First-principles data

ordered In0.5Ga0.5N [R-3m] by DFT (PBEsol) -> a-axis length 3.138 Å, cell parameter along the c axis 15.46 Å, ρ 8.031 g/cc, average nearest-neighbour interatomic distance 2.189 Å, smallest first-neighbour distance of gallium 2.153 Å, distance from Ga to its farthest first-shell neighbor 2.153 Å
cubic perovskite RbMgF3 [Pm-3m] by DFT (PBE) -> a-axis length 4.122 Å, ρ 3.953 g/cc, average nearest-neighbour interatomic distance 2.232 Å
sodium metaniobate [R3c] by DFT (PBE) -> a-axis length 5.541 Å, cell parameter along the c axis 13.90 Å, ρ 4.420 g/cc, average nearest-neighbour interatomic distance 2.001 Å, smallest first-neighbour distance of oxygen 1.891 Å, distance from O to its farthest first-shell neighbor 1.891 Å [experiment: a = 5.486, c = 13.73 Å (84 K, diffraction); NaNbO3 (orthorhombic, Pbcm): density 4.55 g/cm³]
3C-SiC [F-43m], at 6 GPa by DFT (PBEsol) -> a-axis length 4.322 Å, ρ 3.299 g/cc, average nearest-neighbour interatomic distance 1.871 Å, smallest first-neighbour distance of silicon 1.871 Å, distance from Si to its farthest first-shell neighbor 1.871 Å, ΔV/V0 -2.549 % [experiment: SiC (3C, F-43m) at ambient pressure: density 3.2 g/cm³ (300 K); SiC (β (sphalerite), F-43m) at ambient pressure: a = 4.348 Å (298 K)]
WSSe, As dopant on a S site in a sheet, 1-in-12 replacement by DFT (PBE) -> a-axis length 3.264 Å, vertical distance between the top and bottom atoms 3.474 Å, mean dopant–neighbour distance over the 3 closest atoms 2.575 Å, areal strain based on area per atom 0.689 %
rock salt calcium monotelluride by DFT (PBEsol) -> a-axis length 6.299 Å, ρ 4.456 g/cc, average nearest-neighbour interatomic distance 3.150 Å, average distance between Te and its 6 nearest neighbours 3.150 Å [experiment: a = 6.34 Å (rock-salt, 298 K), density 4.33 g/cm³ (B1)]
Au3Ag3Sn2 [Amm2], (001) in-plane biaxial strain of -3.6% by DFT (PBE) -> a-axis length 4.906 Å, b 5.770 Å, cell parameter along the c axis 10.90 Å, ρ 12.40 g/cc, average nearest-neighbour interatomic distance 2.877 Å, smallest first-neighbour distance of gold 2.876 Å
B2PSb [R3m], +2% biaxial strain in the (0001) plane by DFT (PBEsol) -> a-axis length 3.521 Å, cell parameter along the c axis 16.91 Å, ρ 4.784 g/cc, average nearest-neighbour interatomic distance 2.045 Å, smallest first-neighbour distance of phosphorus 1.932 Å, distance from P to its farthest first-shell neighbor 2.118 Å
chalcopyrite silver selenogallate by DFT (PBEsol) -> a-axis length 5.924 Å, cell parameter along the c axis 11.15 Å, ρ 5.696 g/cc, average nearest-neighbour interatomic distance 2.477 Å, smallest first-neighbour distance of gallium 2.436 Å, distance from Ga to its farthest first-shell neighbor 2.436 Å [experiment: a = 5.985, c = 10.9 Å (chalcopyrite, 298 K), density 5.84 g/cm³ (chalcopyrite, X-ray)]
ordered Si1.5Ge0.5C [Imm2], B dopant on a C site, 25% B substitution by DFT (PBEsol) -> a-axis length 3.197 Å, b 10.22 Å, cell parameter along the c axis 4.961 Å, mean dopant–neighbour distance over the 4 closest atoms 1.975 Å, ΔV_atom/V_atom 3.813 %
rock-salt ScSb [Fm-3m], at 3 GPa by DFT (PBEsol) -> a-axis length 5.730 Å, ρ 5.885 g/cc, average nearest-neighbour interatomic distance 2.865 Å, smallest first-neighbour distance of scandium 2.865 Å, distance from Sc to its farthest first-shell neighbor 2.865 Å, ΔV/V0 -3.769 % [experiment: ScSb (rock-salt, Fm-3m) at ambient pressure: a = 5.86 Å]
MgZn2SSe2 [I-4m2] by DFT (PBEsol) -> a-axis length 3.974 Å, cell parameter along the c axis 17.05 Å, ρ 4.254 g/cc, average nearest-neighbour interatomic distance 2.414 Å
Pt3PdSi4 [Pm], Ni dopant on a Pt site (site 3 of 3), +1% biaxial strain in the (010) plane (indexed on the ordered cell), 16.7% Ni doping by DFT (PBEsol) -> a-axis length 5.631 Å, b 3.458 Å, cell parameter along the c axis 6.018 Å, mean dopant–neighbour distance over the 10 closest atoms 2.600 Å, ΔV_atom/V_atom -1.862 %
beta-mercury(II) sulfide [F-43m] by DFT (PBEsol) -> a-axis length 5.889 Å, ρ 7.567 g/cc, average nearest-neighbour interatomic distance 2.550 Å, smallest first-neighbour distance of mercury 2.550 Å, distance from Hg to its farthest first-shell neighbor 2.550 Å [experiment: a = 5.872 Å (zinc blende), density 7.73 g/cm³ (β (black), powder)]
gamma titanium monoaluminide by DFT (PBEsol) -> a-axis length 2.795 Å, cell parameter along the c axis 4.040 Å, ρ 3.938 g/cc, average nearest-neighbour interatomic distance 2.795 Å [experiment: TiAl (tetragonal P4/mmm): a = 2.826, c = 4.074 Å (phase in multiphase Dy-doped Ti-Al alloy, XRD Rietveld refinement); TiAl (γ, tetragonal, P4/mmm): density 3.84 g/cm³]
SrAl2Si2, (11-20) film, about 8 Å thick (on the ordered crystal's own axes) by DFT (PBEsol) -> a-axis length 7.240 Å, b 7.339 Å, average nearest-neighbour interatomic distance 2.599 Å, vertical distance between the top and bottom atoms 6.521 Å
HfSnS4 [P3m1], As dopant on a S site (site 4 of 4), 6.25% As substitution by rev-vdW-DF2 -> a-axis length 3.642 Å, cell parameter along the c axis 11.95 Å, mean dopant–neighbour distance over the 3 closest atoms 2.735 Å, ΔV_atom/V_atom 0.827 %
W2CoB2 [Immm] by DFT (PBEsol) -> a-axis length 3.162 Å, b 4.526 Å, cell parameter along the c axis 7.047 Å, ρ 14.76 g/cc, average nearest-neighbour interatomic distance 2.091 Å [experiment: a = 3.177 Å (quoted experimental cell, on the paper's own axes)]
WSiC2 [P63mc] by DFT (PBE) -> a-axis length 3.105 Å, cell parameter along the c axis 11.28 Å, ρ 8.319 g/cc, average nearest-neighbour interatomic distance 1.942 Å, average distance between W and its 4 nearest neighbours 2.065 Å
TiNbAl6 [Cmmm] by DFT (PBEsol) -> a-axis length 5.401 Å, b 8.573 Å, cell parameter along the c axis 5.399 Å
trinickel silicide [Pm-3m], P = 6 GPa by DFT (PBEsol) -> a-axis length 3.434 Å, ρ 8.373 g/cc, average nearest-neighbour interatomic distance 2.428 Å, smallest first-neighbour distance of nickel 2.428 Å, distance from Ni to its farthest first-shell neighbor 2.428 Å, ΔV/V0 -2.335 % [experiment: Ni3Si (Cu3Au type, Pm-3m) at ambient pressure: a = 3.507 Å; Ni3Si (Pm-3m) at ambient pressure: density 7.91 g/cm³ (X-ray)]
tetragonal lanthanum carbide [I4/mmm], B dopant on a C site, 1-in-16 replacement by DFT (r2SCAN) -> a-axis length 3.962 Å, cell parameter along the c axis 6.617 Å, average nearest-neighbor distance at the doped site 1.400 Å, ΔV_atom/V_atom 1.289 %
bcc elemental sodium, P = 2 GPa by DFT (PBEsol) -> a-axis length 3.930 Å, ρ 1.258 g/cc, average nearest-neighbour interatomic distance 3.403 Å, smallest first-neighbour distance of sodium 3.403 Å, distance from Na to its farthest first-shell neighbor 3.403 Å, ΔV/V0 -16.66 % [experiment: Na (Im-3m) at ambient pressure: density 970 kg/m³ (at STP); Na (cI2, Im-3m) at ambient pressure: a = 4.291 Å]
cubic boron monophosphide, P = 8 GPa by DFT (PBEsol) -> a-axis length 4.456 Å, ρ 3.137 g/cc, average nearest-neighbour interatomic distance 1.929 Å, smallest first-neighbour distance of phosphorus 1.929 Å, distance from P to its farthest first-shell neighbor 1.929 Å, ΔV/V0 -4.265 % [experiment: BP (cubic, F-43m) at ambient pressure: density 2.97 g/cm³ (theoretical density); BP (zinc blende, F-43m) at ambient pressure: a = 4.538 Å (single crystal, 100 K, single-crystal XRD)]